Experiment gives Sn4BRh6 (P63/mmc, 22 atoms per cell, diffraction) a cell volume V of 371.4 Å³.
Experiments find that Y2O3 (Ia-3, 80 atoms per cell, diffraction) has a cell volume V of 1193 Å³.
Experiments find that CaBiOF (P4/nmm, Z = 2, diffraction) has a cell volume V of 195.2 Å³.
Experiments find that La3InC (Pm-3m, 5 atoms per cell, powder X-ray diffraction) has a cell volume V of 140.6 Å³.
Experiments find that Na5SnAs3 (P21/c, 36 atoms per cell, diffraction) has a cell volume V of 893.8 Å³.
Experiment gives BN (rhombohedral, R3m, hexagonal axes, Z = 3) a cell volume V of 54.43 Å³.
Experiments find that H2C2O (P-1, 20 atoms per cell, 190 K, diffraction) has a cell volume V of 213.1 Å³.
Experiment gives Cs2AgBiCl6 (double perovskite, Fm-3m, Z = 4) a cell volume V of 1252 Å³.
Experiment gives B4C (rhombohedral, R-3m, hexagonal axes, Z = 9) a cell volume V of 333.5 Å³.
Experiment gives CuBH9C5NCl3O3 (Cc, Z = 4, 100 K, diffraction) a cell volume V of 1047 Å³.
Experiment gives LuBiPt (F-43m, Z = 4, 295 K, powder X-ray diffraction refinement) a cell volume V of 285.7 Å³.
Experiment gives C4H3O3N5 (P21/c, 60 atoms per cell, 293 K, diffraction) a cell volume V of 668 Å³.
Experiment gives C10H7F2O2 (P-1, 42 atoms per cell, 203 K, diffraction) a cell volume V of 443.5 Å³.
Experiment gives SnBi4Te7 (P-3m1, 12 atoms per cell, 300 K, powder XRD) a cell volume V of 402 Å³.
Experiments find that YVO4 (I41/amd, 24 atoms per cell, powder XRD) has a cell volume V of 316.6 Å³.
Experiment gives Mn5Si3O12 (Ia-3d, Z = 8, diffraction) a cell volume V of 1664 Å³.
Experiments find that KAlSi2O6 (leucite, tetragonal low-temperature form, I41/a, 160 atoms per cell, powder, 298 K, X-ray diffraction) has a cell volume V of 2352 Å³.
Experiment gives TlCu6S4 (I4/mmm, Z = 2) a cell volume V of 374.6 Å³.
Experiment gives NaYbO2 (R-3m, hexagonal axes, Z = 3, single crystal, 296 K, single-crystal X-ray diffraction) a cell volume V of 160.6 Å³.
Experiments find that Ca3Al2H6SO8F8 (C2/c, Z = 4, diffraction) has a cell volume V of 1194 Å³.
Experiments find that ThAg2 (AlB2 type, P6/mmm, Z = 1) has a cell volume V of 67.94 Å³.
Experiments find that V (bcc, Im-3m, 2 atoms per cell) has a cell volume V of 27.65 Å³.
Experiment gives LiNbGeO5 (Pnma, Z = 4, diffraction) a cell volume V of 389.8 Å³.
Experiments find that TbO2 (Fm-3m, 12 atoms per cell, diffraction) has a cell volume V of 141.7 Å³.